r²SCAN, quasi-harmonic to first order, at constant pressure, with the electrons' part, if any predicts that CaSc$_{2}$O$_{4}$ (calcium scandium oxide) in Fd$\bar{3}$m, #227 has a C$_{P}$ (r²SCAN, T = 300 K) of 137.9 J/(mol K). Experiment gives B0.857143O0.142857 (alloy, R-3m) a heat capacity of 10.24 J/(mol K) (298.15 K, calorimetric data of Tsagareishvili et al.). r²SCAN, quasi-harmonic to first order, at constant pressure, with the electrons' part, if any predicts that alpha-hexaboron monoxide (B6O) has a C$_{P}$ (r²SCAN, T = 300 K) of 72.1 J/(mol K). r²SCAN, quasi-harmonic to first order, at constant pressure, with the electrons' part, if any gives calcite lutetium orthoborate (LuBO3) a C$_{P}$ (r²SCAN, T = 300 K) of 81.5 J/(mol K). r²SCAN, quasi-harmonic to first order, at constant pressure, with the electrons' part, if any predicts that Sc$_{2}$BiTe in P6$_{3}$/mmc, #194 has a C$_{P}$ (r²SCAN, T = 300 K) of 99.6 J/(mol K). r²SCAN, quasi-harmonic to first order, at constant pressure, with the electrons' part, if any predicts that Ca$_{2}$RuO$_{4}$ (dicalcium ruthenate) in P2$_{1}$/c, #14 has a C$_{P}$ (r²SCAN, T = 300 K) of 143.5 J/(mol K). r²SCAN, quasi-harmonic to first order, at constant pressure, with the electrons' part, if any predicts that Sr3MgSi2O8 in C2/c has a C$_{P}$ (r²SCAN, T = 300 K) of 262 J/(mol K). Measurements on Mg2TiO4 (Fd-3m) find a heat capacity of 30.75 cal/(mol K) (298 K). r²SCAN, quasi-harmonic to first order, at constant pressure, with the electrons' part, if any gives Mg$_{2}$TiO$_{4}$ (dimagnesium titanate) in P4$_{1}$22, #91 a C$_{P}$ (r²SCAN, T = 300 K) of 128.8 J/(mol K). r²SCAN, quasi-harmonic to first order, at constant pressure, with the electrons' part, if any gives Sc$_{4}$ZrN$_{4}$ in I4/m, #87 a C$_{P}$ (r²SCAN, T = 300 K) of 180.9 J/(mol K). r²SCAN, quasi-harmonic to first order, at constant pressure, with the electrons' part, if any predicts that Ca$_{8}$Y$_{7}$Bi$_{8}$GaSe$_{32}$ in Cm, #8 has a C$_{P}$ (r²SCAN, T = 300 K) of 1366 J/(mol K). r²SCAN, quasi-harmonic to first order, at constant pressure, with the electrons' part, if any gives MnNi$_{4}$ in I4/m, #87 a C$_{P}$ (r²SCAN, T = 300 K) of 120.0 J/(mol K). r²SCAN, quasi-harmonic to first order, at constant pressure, with the electrons' part, if any gives Os$_{11}$IrSi$_{12}$ in P4/mmm, #123 a C$_{P}$ (r²SCAN, T = 300 K) of 545 J/(mol K). r²SCAN, quasi-harmonic to first order, at constant pressure, with the electrons' part, if any gives BeB2O4 in P-1 a C$_{P}$ (r²SCAN, T = 300 K) of 80.5 J/(mol K). r²SCAN, quasi-harmonic to first order, at constant pressure, with the electrons' part, if any predicts that Mn$_{4}$Co$_{4}$SbAs$_{3}$ in P$\bar{4}$3m, #215 has a C$_{P}$ (r²SCAN, T = 300 K) of 288 J/(mol K). r²SCAN, quasi-harmonic to first order, at constant pressure, with the electrons' part, if any predicts that olivine-type NaHoGeO$_{4}$ has a C$_{P}$ (r²SCAN, T = 300 K) of 137.2 J/(mol K). r²SCAN, quasi-harmonic to first order, at constant pressure, with the electrons' part, if any gives GdNiC$_{2}$ in Amm2, #38 a C$_{P}$ (r²SCAN, T = 300 K) of 77.6 J/(mol K). As measured, AlB2 (P6/mmm) has a heat capacity of 43.64 J/(mol K) (298.15 K). r²SCAN, quasi-harmonic to first order, at constant pressure, with the electrons' part, if any gives AlB2 in P6/mmm a C$_{P}$ (r²SCAN, T = 300 K) of 48.9 J/(mol K). r²SCAN, quasi-harmonic to first order, at constant pressure, with the electrons' part, if any predicts that L12 TaRh$_{3}$ has a C$_{P}$ (r²SCAN, T = 300 K) of 97.2 J/(mol K). r²SCAN, quasi-harmonic to first order, at constant pressure, with the electrons' part, if any predicts that Ti$_{2}$In$_{2}$N in R$\bar{3}$m, #166 has a C$_{P}$ (r²SCAN, T = 300 K) of 112.0 J/(mol K). r²SCAN, quasi-harmonic to first order, at constant pressure, with the electrons' part, if any gives Ba$_{4}$Mo$_{6}$O$_{19}$ in I23, #197 a C$_{P}$ (r²SCAN, T = 300 K) of 566 J/(mol K). r²SCAN, quasi-harmonic to first order, at constant pressure, with the electrons' part, if any predicts that perovskite bismuth indate (BiInO3) in Pna2$_{1}$, #33 has a C$_{P}$ (r²SCAN, T = 300 K) of 106.0 J/(mol K). r²SCAN, quasi-harmonic to first order, at constant pressure, with the electrons' part, if any predicts that Ti8SnSi7 in P-1 has a C$_{P}$ (r²SCAN, T = 300 K) of 352 J/(mol K). r²SCAN, quasi-harmonic to first order, at constant pressure, with the electrons' part, if any gives Hf$_{2}$Rh$_{5}$PtB in I4mm, #107 a C$_{P}$ (r²SCAN, T = 300 K) of 209.7 J/(mol K). r²SCAN, quasi-harmonic to first order, at constant pressure, with the electrons' part, if any gives LaNi$_{12}$ in I4/mmm, #139 a C$_{P}$ (r²SCAN, T = 300 K) of 321 J/(mol K). r²SCAN, quasi-harmonic to first order, at constant pressure, with the electrons' part, if any predicts that ZrFe5 in F-43m has a C$_{P}$ (r²SCAN, T = 300 K) of 139.8 J/(mol K). r²SCAN, quasi-harmonic to first order, at constant pressure, with the electrons' part, if any predicts that ScNi in Pm-3m has a C$_{P}$ (r²SCAN, T = 300 K) of 49.0 J/(mol K). r²SCAN, quasi-harmonic to first order, at constant pressure, with the electrons' part, if any gives MgAl$_{2}$S$_{4}$ (magnesium thioaluminate) in I$\bar{4}$, #82 a C$_{P}$ (r²SCAN, T = 300 K) of 148.4 J/(mol K). r²SCAN, quasi-harmonic to first order, at constant pressure, with the electrons' part, if any predicts that YBO$_{3}$ (yttrium orthoborate) in R$\bar{3}$c, #167 has a C$_{P}$ (r²SCAN, T = 300 K) of 81.5 J/(mol K). r²SCAN, quasi-harmonic to first order, at constant pressure, with the electrons' part, if any predicts that CrB-type niobium monoboride (NbB) in Cmcm, #63 has a C$_{P}$ (r²SCAN, T = 300 K) of 37.2 J/(mol K). r²SCAN, quasi-harmonic to first order, at constant pressure, with the electrons' part, if any gives Sc$_{5}$O$_{7}$ in C2/m, #12 a C$_{P}$ (r²SCAN, T = 300 K) of 238 J/(mol K). r²SCAN, quasi-harmonic to first order, at constant pressure, with the electrons' part, if any predicts that Lu$_{5}$Zr$_{3}$Co$_{16}$ in P$\bar{4}$3m, #215 has a C$_{P}$ (r²SCAN, T = 300 K) of 595 J/(mol K). r²SCAN, quasi-harmonic to first order, at constant pressure, with the electrons' part, if any gives CaPdO$_{3}$ in Cmcm, #63 a C$_{P}$ (r²SCAN, T = 300 K) of 96.0 J/(mol K). r²SCAN+rVV10, quasi-harmonic to first order, at constant pressure, with the electrons' part, if any predicts that Ba$_{2}$Bi$_{2}$O$_{2}$Te$_{3}$ in C2/m, #12 has a C$_{P}$ (r²SCAN, T = 300 K) of 215.1 J/(mol K).